Q: What does DD-RSH-CAM give for wurtzite GaP ((11-20) plane strained biaxially by -2.25%)?
A: The calculated minimum direct band gap is 1.987 eV.
Measurements on GaP (P63mc) find a band gap of 2.19 eV (nanostructure, film, 10 K, photoluminescence excitation).

Q: What does HSE06 give for CuGaTeS (Cc)?
A: The calculated VBM–CBM gap is 1.65 eV.

Task: estimate the r2SCAN+rVV10 result for orthorhombic TiSi (001) grown on rhombohedral CsICl2 (01-12).
Answer: shortest nearest-neighbor distance across the interface 2.49 Å and interface dipole potential -2.26 eV

Task: estimate the r²SCAN result for the (010) Ca8Mn15SiBP15 surface (P1).
Answer: specific surface energy 0.89 J m-2

Q: What does r2SCAN+U give for Rb3Cu2CoF9 (Cm)?
A: The electron mass parallel to the b-axis is 1.2 mₑ, the electron m* at 11° relative to the a–b plane normal is 6.4 mₑ and the effective electron mass at 11° to the a direction is 21 mₑ.

Task: estimate the r²SCAN result for the (110) surface of MnRu (Pm-3m) (ending in MnRu over MnRu).
Answer: atom-projected moment m of the Mn atoms closest to the surface 3.83 μB

Q: What does PBEsol give for TiCu2Ga (Fm-3m)?
A: The D(E) averaged from about 0.2 eV below to about 0.2 eV above E_F is 0.409 states/eV per atom, the mean Fermi speed is 5.050 10⁵ m/s, the free-carrier plasma energy averaged over all directions is 4.742 eV and the bulk resistivity × MFP, directional mean is 11.42 10⁻¹⁶ Ω m².

Task: estimate the AM05 result for CsNbO3 (P4mm).
Answer: E_f -2.42 eV atom⁻¹